Calculated properties

According to DFT (r2SCAN), NdCdGa (space group P-62m, no. 189) has a ΔEf of -0.61 eV atom⁻¹.
At the r2SCAN+U level, BaCuFeF7 (space group C2) shows a ΔEf of -2.92 eV atom⁻¹.
According to DFT (LDA), Hf2TaIrO8 (space group Cmm2, no. 35) (remark: doubtful: it includes the strain energy of another functional's geometry) has a ΔEf of -3.03 eV atom⁻¹.
At the DFT (r2SCAN) level, CdZn4Se5 (space group R3m) shows a ΔEf of -0.82 eV atom⁻¹.
At the DFT (r2SCAN) level, CsAc2F7 (space group Cmmm, no. 65) shows a ΔEf of -4.13 eV atom⁻¹.
According to DFT-PBEsol, Ti2TaAlC2 (space group P3m1, no. 156) has a ΔEf of -0.81 eV atom⁻¹.
According to hybrid DFT (HSE06), TlInP2Se6 (space group P-1, no. 2) (remark: it relaxed far from the starting structure) has a ΔEf of -0.36 eV atom⁻¹.
According to DFT (r2SCAN), Th2PuP3 (space group Immm, no. 71) has a ΔEf of -1.70 eV atom⁻¹.
Experimentally, ScRh (Pm-3m) has a formation enthalpy of -189 kJ/mol (powder, direct synthesis calorimetry). According to DFT (r2SCAN), B2 ScRh (space group Pm-3m) has a ΔEf of -1.07 eV atom⁻¹.
According to r2SCAN+rVV10, Hg(PF6)Cl (space group C2, no. 5) has a ΔEf of -2.31 eV atom⁻¹.
According to rVV10, ordered WS0.5Te0.75Se0.75 (space group Pm, no. 6) has a ΔEf of -0.35 eV atom⁻¹.
According to hybrid DFT (HSE06), Pb2Te7O16 (space group C2, no. 5) has a ΔEf of -0.94 eV atom⁻¹.
According to DFT (r2SCAN), B2 FeCo (space group Pm-3m) has a ΔEf of -0.22 eV atom⁻¹.
According to vdW-DF-cx, WRuIr2 (space group Ama2, no. 40) (remark: doubtful: it includes the strain energy of another functional's geometry) has a ΔEf of -0.33 eV atom⁻¹.
At the rSCAN level, TiSiC2 (space group R3m, no. 160) shows a ΔEf of -0.21 eV atom⁻¹.
According to DFT (r2SCAN), CaCu3Zn2 (space group Cmcm, no. 63) has a ΔEf of -0.16 eV atom⁻¹.
According to r2SCAN+D3(BJ)+SOC, Hf3STe2Se3 (space group P1, no. 1) (remark: doubtful: it includes the strain energy of another functional's geometry) has a ΔEf of -1.41 eV atom⁻¹.
At the r2SCAN+rVV10 level, Th4GeAs3 (space group Cmmm, no. 65) shows a ΔEf of -1.45 eV atom⁻¹.
According to DFT (r2SCAN), Ca2PdPt3Ge4 (space group P-4m2) has a ΔEf of -0.82 eV atom⁻¹.
At the r2SCAN+rVV10 level, GdInTe2 (space group R-3m, no. 166) shows a ΔEf of -1.12 eV atom⁻¹.
At the DFT (r2SCAN) level, Cu3Ir3S8 (space group R-3m, no. 166) shows a ΔEf of -0.42 eV atom⁻¹.
At the SevenNet-0 (machine-learned potential) level, SrLaN (space group P4/nmm, no. 129) (remark: doubtful: it relaxed to a cell whose proportions differ from the given one's by over 8%) shows a ΔEf of -0.80 eV atom⁻¹.
At the r2SCAN+rVV10 level, Y4O (space group C2/c, no. 15) shows a ΔEf of -1.20 eV atom⁻¹.
Experimentally, PtCu3 (Pm-3m) has a formation enthalpy of -43.2 kJ/mol, or -0.112 eV per atom. According to DFT (r2SCAN), PtCu3 (space group Pm-3m) has a ΔEf of -0.16 eV atom⁻¹.
At the r2SCAN+rVV10 level, Rb3TeBr (space group Pnma, no. 62) shows a ΔEf of -1.49 eV atom⁻¹.
According to DFT (r2SCAN), Rb3Eu(BO3)2 (space group Pnnm, no. 58) has a ΔEf of -2.50 eV atom⁻¹.
At the RPA@PBEsol level, FeCo2PdN (space group P4/mmm, no. 123) (remark: doubtful: it includes the strain energy of another functional's geometry) shows a ΔEf of -0.07 eV atom⁻¹.
At the DFT (LDA) level, Zr8AlGa (space group P4/m) (remark: doubtful: it includes the strain energy of another functional's geometry) shows a ΔEf of -0.19 eV atom⁻¹.
According to r2SCAN+rVV10, AgNiP (space group I4/mmm, no. 139) has a ΔEf of -0.12 eV atom⁻¹.
According to r2SCAN+rVV10, BaAgP (space group P63/mmc, no. 194) has a ΔEf of -0.89 eV atom⁻¹.
According to DFT (r2SCAN), Ca3Cu4Si4 (space group Immm, no. 71) has a ΔEf of -0.36 eV atom⁻¹.
At the DFT (r2SCAN) level, ZrCu6Ga6 (space group Immm, no. 71) shows a ΔEf of -0.27 eV atom⁻¹.